Computed values

Calculations on La4(BH4)2(BO3)3(OH) (C2) with HSE06 hybrid DFT yield a volume per atom of 11.3 A^3/atom. With r²SCAN+rVV10, we obtain for Nb5As2I8 (C2/m) a volume per atom of 31.5 A^3/atom. Calculations on K2LaAu2Se2 (R-3m) with r2SCAN meta-GGA yield an electronic DOS g(EF) of 0.07 per eV per atom. With MACE-MPA-0 (machine-learned potential), we obtain for VZr2N3 (I4/mmm) a lowest zone-center optical phonon frequency (negative if imaginary) of 112.9 cm-1. With DFT (PBE), we obtain for h-ScN a theoretical band gap of 0.42 eV. As measured, ScN (rock salt, Fm-3m) has a band gap of 1.2 eV (ARPES). With HSE06 hybrid DFT, we obtain for tetragonal KCrF3 a theoretical direct gap Eg^dir of 3.54 eV. Calculations on TiV2Mo (Fm-3m) with DFT (PBE) yield a shear modulus G of 33 GPa and a modulus of elasticity in tension of 93 GPa. Calculations on RbCdAs (P-6m2) with r²SCAN+rVV10 yield a calculated density of 4.76 g/cc, a formation energy ΔEcp relative to the most competing phases of 38 meV per atom and an atomization energy per atom of 2.24 eV per atom.